{"formula": "Co2Ir2NiAg", "sg": "Amm2", "case": "spins parallel", "xc": "PBEsol", "largest on-site spin moment [μB]": 1.539, "density of electronic states g(E) within roughly 0.4 eV on either side of the Fermi level [states/eV per atom]": 1.395, "electron spin polarization in an energy window around E_F [%]": -18.20}
{"formula": "tetragonal perovskite potassium manganese fluoride", "sg": "I4/mcm", "case": "under uniaxial strain of +3% in the [001] direction", "xc": "PBEsol+U", "remark": "not the ground state", "largest on-site spin moment [μB]": 4.675, "lab value": "KMnF3 (Pnma): ordered moment 4.8 μB (for Mn, give or take 0.2, at 10 K, by neutron diffraction, on a powder)"}